B1 RbF: calculated and measured properties

Highest zone-center phonon (calculated without LO-TO splitting)
- lab: 156 cm⁻¹ (far-infrared reflection)
- calculated, r²SCAN+D4: 160 cm⁻¹
- calculated, DFT-PBEsol: 147.3 cm⁻¹
- calculated, MS2: 146 cm⁻¹
- calculated, PBE+SOC: 142.4 cm⁻¹
- calculated, DFT (LDA): 172 cm⁻¹
- calculated, DFT (r2SCAN): 157.7 cm⁻¹
- calculated, hybrid DFT (HSE06): 140 cm⁻¹
- calculated, vdW-DF2: 159 cm⁻¹
- calculated, DFT-PBE: 134.4 cm⁻¹
- calculated, PBEsol+D3(BJ): 165.9 cm⁻¹
- calculated, optB88-vdW: 162 cm⁻¹
- calculated, PET-OMat, harmonic, on a structure that the potential relaxed and DFT didn't: 135 cm⁻¹
- calculated, revPBE: 110 cm⁻¹
- calculated, PET-MAD-S 1.6 (machine-learned potential): 159.9 cm⁻¹

Shear modulus
- lab: 13 GPa (rocksalt)
- lab: 12.7 GPa
- lab: 12.84 GPa (rock salt, 295 K, Hill average of single-crystal constants, ultrasonic pulse)
- lab: 12.74 GPa (rock salt, single crystal, 300 K, Hill average from single-crystal constants, ultrasonic pulse)
- calculated, SevenNet-0 (machine-learned potential): 12.6 GPa
- calculated, revPBE+D3: 12.8 GPa
- calculated, DFT (LDA): 16.6 GPa
- calculated, B3LYP: 13.9 GPa
- calculated, r²SCANh: 14.3 GPa
- calculated, r²SCAN+D4: 14.3 GPa
- calculated, RPBE: 10.9 GPa
- calculated, r²SCAN+rVV10: 15 GPa
- calculated, hybrid DFT (HSE06): 13.9 GPa
- calculated, MACE-MPA-0 (machine-learned potential): 12.81 GPa
- calculated, DFT-PBE: 13.29 GPa
- calculated, HSEsol: 15 GPa
- calculated, DFT-PBEsol: 14.46 GPa
- calculated, revTPSS: 13.8 GPa

Entropy at 300 K
- lab: 18 cal/(mol K) (standard entropy, 298 K)
- lab: 72.8 J/(mol K) (standard entropy, 298.15 K)
- lab: 77.7 J/(mol K) (standard entropy, 298 K)
- lab: 75.3 J/(mol K) (standard entropy, rock-salt, 298 K)
- calculated, DFT (LDA): 75.82 J/(K mol RbF)
- calculated, PET-OMAD-S (machine-learned potential): 81.06 J/(K mol RbF)
- calculated, DFT-PBEsol: 80.82 J/(K mol RbF)
- calculated, DFT-PBE: 83.28 J/(K mol RbF)

LO phonon
- lab: 286 cm⁻¹ (NaCl structure, 80 K, inelastic neutron scattering)
- lab: 289 cm⁻¹ (rock salt)
- calculated, DFT-PBE: 252 cm⁻¹
- calculated, r²SCAN0: 278 cm⁻¹
- calculated, DFT-PBEsol: 265 cm⁻¹
- calculated, DFT (r2SCAN): 271 cm⁻¹
- calculated, PBE0: 263 cm⁻¹
- calculated, hybrid DFT (HSE06): 263 cm⁻¹
- calculated, HSE06+D3: 282 cm⁻¹
- calculated, revPBE: 236 cm⁻¹
- calculated, BLYP: 247 cm⁻¹
- calculated, r²SCAN+D3: 278 cm⁻¹
- calculated, DFT (LDA): 286 cm⁻¹
- calculated, PBE+D3: 263 cm⁻¹
- calculated, HSEsol: 274 cm⁻¹
- calculated, revPBE+D3: 255 cm⁻¹

Longitudinal speed of sound
- lab: 3.42 km/s (rock salt, polycrystal)
- lab: 3.416 km/s (rock salt, 295 K, Hill average of single-crystal constants, ultrasonic pulse)
- calculated, r²SCAN+D3: 3.61 km/s
- calculated, optB86b-vdW: 3.56 km/s
- calculated, revTPSS: 3.37 km/s
- calculated, BLYP: 3.39 km/s
- calculated, DFT (LDA): 3.771 km/s
- calculated, LAK: 3.82 km/s
- calculated, DFT-PBE: 3.415 km/s
- calculated, vdW-DF2: 3.64 km/s
- calculated, BEEF-vdW: 3.28 km/s
- calculated, r²SCAN+D4: 3.58 km/s
- calculated, SevenNet-0 (machine-learned potential): 3.374 km/s
- calculated, optB88-vdW: 3.62 km/s
- calculated, DFT-PBEsol: 3.504 km/s
- calculated, DFT (r2SCAN): 3.56 km/s

Poisson's ratio
- lab: 0.303 (rock salt, single crystal, 300 K, Hill average from single-crystal constants, ultrasonic pulse)
- lab: 0.299 (NaCl structure, polycrystal, 298 K, Voigt-Reuss-Hill average of single-crystal constants, from single-crystal elastic constants)
- calculated, DFT-PBEsol: 0.286
- calculated, rVV10: 0.294
- calculated, hybrid DFT (HSE06): 0.279
- calculated, MS2: 0.284
- calculated, rev-vdW-DF2: 0.281
- calculated, DFT (r2SCAN): 0.298
- calculated, r²SCAN0: 0.298
- calculated, DFT-PBE: 0.275
- calculated, revTPSS: 0.259
- calculated, LAK: 0.304
- calculated, AM05: 0.26
- calculated, DFT (LDA): 0.311
- calculated, PBE0: 0.281
- calculated, vdW-DF2: 0.278

Density
- lab: 3.86 g/cm³ (halite type)
- lab: 3.843 g/cm³ (rock salt, 300 K, X-ray density)
- lab: 3.74 g/cm³ (rock-salt)
- calculated, DFT-PBEsol: 3.932 g/cm³
- calculated, PBE0: 3.77 g/cm³
- calculated, r²SCAN+U: 3.88 g/cm³
- calculated, r²SCAN+rVV10: 3.98 g/cm³
- calculated, DFT (r2SCAN): 3.88 g/cm³
- calculated, r²SCAN+U+rVV10: 3.98 g/cm³
- calculated, hybrid DFT (HSE06): 3.77 g/cm³
- calculated, r²SCAN0: 3.93 g/cm³
- calculated, B3LYP: 3.68 g/cm³
- calculated, DFT-PBE: 3.666 g/cm³

Static dielectric constant
- lab: 6.497 (300 K)
- lab: 6.5 (table mostly at 300 K)
- calculated, PBE+D3: 6.75
- calculated, DFT-PBEsol: 6.962
- calculated, PBE0: 6.96
- calculated, RPBE: 9.26
- calculated, r²SCANh: 6.02
- calculated, DFT (r2SCAN): 6.1
- calculated, DFT-PBE: 7.315
- calculated, DFT (LDA): 6.139
- calculated, BLYP: 7.53
- calculated, hybrid DFT (HSE06): 6.97
- calculated, HSE06+D3: 5.94
- calculated, r²SCAN0: 5.98
- calculated, r²SCAN+D3: 5.87
- calculated, r²SCAN+D4: 6.01

Band gap
- lab: 10.3 eV (rock salt, mostly low-temperature values)
- calculated, DFT (r2SCAN): 6.37 eV
- calculated, GW (G0W0 from PBEsol): 9.05 eV
- calculated, an optimally tuned hybrid with spin-orbit coupling, on the r²SCAN structure: 10.74 eV
- calculated, HSE06@PBE: 7.79 eV
- calculated, TASK, on the r²SCAN structure: 9.29 eV
- calculated, PBE+D4: 5.50 eV
- calculated, PBE0: 8.30 eV
- calculated, mBJ, on the r²SCAN structure: 9.31 eV
- calculated, TASK: 9.30 eV
- calculated, GW (G0W0 from PBE): 8.95 eV
- calculated, DFT-PBEsol: 5.62 eV
- calculated, DFT (LDA): 5.67 eV
- calculated, PBEsol with ACBN0's U's, on the r²SCAN structure: 8.67 eV
- calculated, DFT-PBE: 5.51 eV

Debye temperature
- lab: 228 K
- lab: 215.1 K (rock salt, single crystal, 295 K, from elastic constants, Hill average of room-temperature elastic constants, ultrasonic pulse)
- calculated, PET-OMAD-S (machine-learned potential): 230.3 K
- calculated, DFT (r2SCAN): 223 K
- calculated, SevenNet-0 (machine-learned potential): 214.1 K
- calculated, DFT-PBEsol: 226.9 K
- calculated, PBE0: 224 K
- calculated, DFT-PBE: 219.8 K
- calculated, vdW-DF2: 229 K
- calculated, AM05: 221 K
- calculated, BEEF-vdW: 210 K
- calculated, hybrid DFT (HSE06): 224 K
- calculated, vdW-DF3-opt2: 226 K
- calculated, revTPSS: 221 K
- calculated, DFT (LDA): 240.7 K
- calculated, r²SCAN+rVV10: 219 K